Calculated properties

Crystal & Space group & Functional & Photon energy of Mn(II) emission [eV] \\
\hline
Cs$_2$MgSiS$_4$ & P2/c, monoclinic & a hybrid's calculation of manganese's light (HSE06 ΔSCF on r2SCAN+U's structure, scaled to measurement) & 1.65 \\